Benchmark for A15 Cr3Si

Heat capacity at 300 K. Calculations give 86.56 J/(K mol Cr3Si) with DFT (PBEsol) and 85.2 J/(K mol Cr3Si) with PET-OMAD-S (machine-learned potential). Measurements give 90.16 J/(mol K) (heat capacity, 298.15 K) and 19.3 cal/(mol K) (heat capacity, 298 K).

C12. Calculations give 135 GPa with revPBE+D3, 38 GPa with r²SCAN+D3, 142 GPa with DFT (PBEsol), 136.9 GPa with PET-OMat-S (machine-learned potential), 36.4 GPa with r²SCAN+rVV10, 117 GPa with vdW-DF2, 126.3 GPa with PET-OMAD-S (machine-learned potential), 127 GPa with BEEF-vdW, 140 GPa with AM05, 136 GPa with vdW-DF3-opt2, 140 GPa with OFR2, 129.1 GPa with DFT (PBE), 154 GPa with DFT-LDA and 28 GPa with r2SCAN meta-GGA. Experiment gives 98.7 GPa.

Young's modulus. Calculations give 330 GPa with vdW-DF2, 417 GPa with PBE+D3, 176 GPa with PBE0, 415 GPa with DFT (PBEsol), 187 GPa with HSEsol, 418 GPa with OFR2, 360.5 GPa with PET-OMat-S (machine-learned potential), 422 GPa with AM05, 384 GPa with DFT (PBE), 353 GPa with r2SCAN meta-GGA, 425 GPa with revTPSS, 171 GPa with HSE06 hybrid DFT, 181 GPa with r²SCAN0 and 428 GPa with DFT-LDA. In the lab it is 351 GPa.